Calculated properties

Crystal & Symmetry & System & Functional & Remark & Result & experiment \\
\hline
Cu2O & Pn-3m & vacancy of Cu next to a vacancy of O & HSE06 & - & transition level ε(0/-1) measured from the VBM 0.52 eV; transition level ε(0/-1) measured down from the CBM 1.52 eV & - \\
CSi & Cmmm & at a pressure of 6 GPa & GFN1-xTB (tight binding) & without LO-TO splitting & top zone-centre optical mode 1328 cm⁻¹ & CSi (3C (zinc blende), F-43m) at ambient pressure: highest zone-centre phonon = 797.5 cm⁻¹ (292 K, FTIR reflectance) \\
interface between Ni3Re and Al2O3 & - & - & r2SCAN & a learned potential made the glass; this method failed a lab check: effective work function on HfO₂ & effective work function 4.492 eV & - \\
As2I3PPb6 & C2/m & - & r2SCAN+rVV10 & - & ρλ along the worst axis 695 ×10⁻¹⁶ Ω m² & - \\